Calculated properties

With r²SCAN, we obtain for AgO$_{2}$Y in P6$_{3}$/mmc a bulk modulus B$_{0}$ of 116 GPa. Calculations on a dilute Mn impurity in NbP in I4$_{1}$md with r²SCAN (remark: it replaces Nb; with a chemical potential of -2.11 eV for the replaced atom) yield a heat of solution with respect to the pure elemental solute of 0.10 eV. With r²SCAN, we obtain for Cl$_{6}$Li$_{2}$NaSb in R3 a theoretical electronic band gap of 3.8 eV. Calculations on a neutral Ru-on-Zr antisite (site 3 of 3) in Zr5Ru6Al in Immm (24-atom cell, from the pure elements) with PET-OMAD-S (machine-learned potential) yield an E$_{form}$ of 2.9 eV. With r²SCAN, we obtain for Ag$_{4}$Au$_{3}$Pd$_{2}$ in C2/m a Pd 4d projected DOS at the Fermi level (states/eV per Pd atom) of 0.27, an Ag 4d projected DOS at the Fermi level (states/eV per Ag atom) of 0.048 and an Au 5d projected DOS at the Fermi level (states/eV per Au atom) of 0.072. Calculations on BS in Fmm2 with PBEsol+D3(BJ) yield a lowest ω$_{opt}$(Γ) (< 0 if imaginary) of 190.7 cm-1. With r2SCAN+D4, we obtain for As$_{15}$CF$_{79}$O in Cm a formation energy from the elements of -2.2 eV atom⁻¹. With r2SCAN+D4, we obtain for chalcopyrite AgAlSe$_{2}$ in I$\bar{4}$2d (+1% [100] uniaxial strain) a volume of 24 Å3/atom. As measured, unstrained AgAlSe2 (I-42d) has a volume of 23.83 Å³/atom (diffraction).